First-principles data

We ran revPBE+D3 on RbH2PO4 (I-42d) and found that its calculated direct band gap is 5.83 eV.
We ran HSE06 on 2H-SrNiO3 (+2.4% equibiaxial strain in (11-20)) and found that its lattice constant a is 5.467 Å, its c lattice constant is 4.846 Å, its mass density is 5.240 g cm⁻³, its average nearest-neighbor distance ⟨dNN⟩ is 2.020 Å, its shortest Ni–X distance (X in the first shell) is 1.857 Å and its distance from Ni to its farthest first-shell neighbor is 1.859 Å. When unstrained SrNiO3 (P63/mmc) is measured, a = 5.354, c = 4.856 Å (powder X-ray diffraction).
When Cs2CaZn2S4 (C2/m) (-1% uniaxial strain along [010]) is calculated with r2SCAN, the calculated band gap Eg is 3.08 eV.
We ran HSE06 on amorphous Si90Ta10 oxide (remark: a learned potential made the glass) and found that its calculated gap with tail states is 5.799 eV.
We ran rev-vdW-DF2 on the (110) surface plane of cubic Mg2YAg (#216) (12.4 Å thick layer) and found that its N(E) within ~0.2 eV of EF is 0.799 states/eV per atom.
We ran HSE06 on the (11-20) surface plane of rhombohedral ZnAlAsSe (#160) (8.0 Å thick layer) and found that its calculated band gap Eg is 2.66 eV.
We ran r2SCAN on hexagonal Sc6CuIn2 (#189) and found that its unscreened Drude plasma frequency ħω_p is 3.08 eV, its lowest principal unscreened plasma frequency is 1.40 eV, its ħω of the lowest plasmon is 12.98 eV, its −Re(ε)/Im(ε) at a wavelength of 633 nm is 0.16, its solar absorptance at zero transmittance is 48 % and its daylight transmission at 10 nm thickness is 36 %.
We ran r2SCAN on rhombohedral Ca4Zn3Al (#166) and found that its bandwidth of hyperbolic dispersion is 0.00 eV and its mean ε2 over 800–2500 nm (interband only, no Drude term) is 9.6.